Calculated properties

Ru2CuAl (space group Fm-3m) by PET-MAD-S 1.6 (machine-learned potential) (remark: without LO-TO splitting) => highest phonon wavenumber at q = 0 (without LO–TO splitting) 321 cm^-1
2H-YCuO₂ (space group P6₃/mmc) by PBEsol (remark: without LO-TO splitting) => highest phonon wavenumber at q = 0 (without LO–TO splitting) 730 cm^-1
L11 PtCu (space group R3̄m), uniaxially strained by +4.5% along [0001], zero transverse strain by SevenNet-0 (machine-learned potential) (remark: without LO-TO splitting) => highest phonon wavenumber at q = 0 (without LO–TO splitting) 186 cm^-1
rhombohedral ZnGeP₂S₆ (space group R3) by r2SCAN+D4 (remark: without LO-TO splitting) => highest phonon wavenumber at q = 0 (without LO–TO splitting) 573 cm^-1
cubic intermetallic VZn₃ (space group Pm3̄m), pressurized to 8 GPa by PBEsol (remark: without LO-TO splitting) => highest phonon wavenumber at q = 0 (without LO–TO splitting) 305 cm^-1
O3-NaScO₂ (space group R3̄m), +1% isotropic strain within the (0001) plane by PBEsol (remark: without LO-TO splitting) => highest phonon wavenumber at q = 0 (without LO–TO splitting) 520 cm^-1
monoclinic TlDyP₂Se₆ (space group P2₁) by r2SCAN+rVV10 (remark: without LO-TO splitting) => highest phonon wavenumber at q = 0 (without LO–TO splitting) 505 cm^-1
cubic intermetallic AuIn₂ (space group Fm3̄m), +2% isotropic strain within the (111) plane by PBEsol (remark: without LO-TO splitting) => highest phonon wavenumber at q = 0 (without LO–TO splitting) 121 cm^-1
galena (PbS), pressurized to 3 GPa by PBEsol (remark: doubtful; without LO-TO splitting) => highest phonon wavenumber at q = 0 (without LO–TO splitting) 102 cm^-1 [measured: PbS (Fm-3m) at ambient pressure: highest zone-centre phonon = 65 cm⁻¹ (at 300 K)]
hexagonal lead fluoride (PbF₂) (space group P6̄2m) by r2SCAN (remark: without LO-TO splitting) => highest phonon wavenumber at q = 0 (without LO–TO splitting) 366 cm^-1 [measured: PbF2 (Fm-3m): highest zone-centre phonon = 257 cm⁻¹ (300 K, Raman scattering)]
orthorhombic barium titanium niobium oxide (Ba₃TiNb₂O₁₀) (space group Cmcm) by r2SCAN (remark: without LO-TO splitting) => highest phonon wavenumber at q = 0 (without LO–TO splitting) 825 cm^-1
Ba2N (space group R-3m), +3% biaxial strain in the (0001) plane, other dimensions held by PBEsol (remark: without LO-TO splitting) => highest phonon wavenumber at q = 0 (without LO–TO splitting) 301 cm^-1
tetragonal Ag₂BC₂ (space group I4/mmm) by PBEsol (remark: without LO-TO splitting) => highest phonon wavenumber at q = 0 (without LO–TO splitting) 1463 cm^-1
cubic perovskite CsCaCl₃ by PBE (remark: without LO-TO splitting) => highest phonon wavenumber at q = 0 (without LO–TO splitting) 236 cm^-1
trigonal AlBNP (space group P3m1), +0.8% isotropic strain within the (0001) plane by PBEsol (remark: without LO-TO splitting) => highest phonon wavenumber at q = 0 (without LO–TO splitting) 847 cm^-1
Li2CdSiO4 (space group Pmn21) by r2SCAN (remark: without LO-TO splitting) => highest phonon wavenumber at q = 0 (without LO–TO splitting) 932 cm^-1